Calculated properties

We ran r2SCAN on Ti2Ru3Sb2 (R3m) and found that its electron density-of-states effective mass is 1.6 m_0, its conduction band effective density of states Nc at 300 K is 5.1e+19 cm^-3, its energy separation between the two lowest conduction bands is 0.36 eV, its hole eff. mass is 0.59 m_0, its hole DOS mass mdh is 0.88 m_0 and its effective density of states for holes at T = 300 K is 2.1e+19 cm^-3.
We ran r²SCAN + spin-orbit coupling on C2H6Ag2N12 (C2/c) (remark: The undoped crystal's own electrons and holes change the coefficient by 10 μV/K or more up to 10¹⁸ per cm³ at 600 K and up to 10¹⁹ at 900 K, and the second set's often at heavier doping and lower temperature too. Those values hang on the gap, and on giving electrons and holes the same relaxation time. r2SCAN usually makes a gap too narrow. HSE06 gives these bands a gap of 1.70 eV) and found that its undoped Seebeck coefficient at 600 K in the density-of-states scattering model is 666 μV/K and its undoped Seebeck coefficient at 900 K in the density-of-states scattering model is 460 μV/K.
When AlAsO4 (P3121) is calculated with PET-OMat-S (machine-learned potential), the minimum optical phonon frequency ω_min at the Γ point (imaginary modes negative) is 50.78 cm⁻¹.
When PbHgSn2Se4 (C2/m) is calculated with LDA, the heat of formation is -0.34 eV/atom.
As measured, CdAs2 (I4122) has a formation enthalpy of -17.6 kJ/mol (298.15 K). We ran HSE06 on CdAs2 (I4122) (remark: doubtful: it includes the strain energy of another functional's geometry) and found that its heat of formation is -0.16 eV/atom.
We ran r2SCAN on Hf5Co2Au (I4/mcm) and found that its calculated band-gap energy (incl. SOC) is 0.00 eV.
When MgCuGe (P4/nmm) is calculated with r2SCAN, the bulk modulus is 83 GPa.
We ran r²SCAN+U on Sr5Ti4MoO15 (Cmmm) and found that its largest spin magnetic moment in an atom-centered sphere is 1.03 μB.
We ran r2SCAN on SrRhPt2Ga4 (R-3m) and found that its elastic constant C11 is 193 GPa, its elastic constant C12 is 92.4 GPa, its elastic constant C13 is 48.8 GPa, its elastic constant C33 is 106 GPa, its elastic constant C44 is 33.2 GPa and its elastic constant C14 is -28.3 GPa.
Measurements on As2Se3 (P21/c) find a volume of 25.93 Å³/atom (diffraction). When As2Se3 (R-3m) is calculated with r²SCAN+rVV10, the cell volume per atom is 23.1 Å³ per atom.
We ran HSE06 on a (100)-oriented Cs2MnBr4 surface (Pnma) (terminated by Cs over 2 Br, Br, Mn and Cs, from the bulk band edges) and found that its VBM depth below vacuum is 6.54 eV.
We ran r2SCAN on SrAgAl (P21/c) and found that its ρλ product along the least favorable axis is 39.3 ×10⁻¹⁶ Ω m².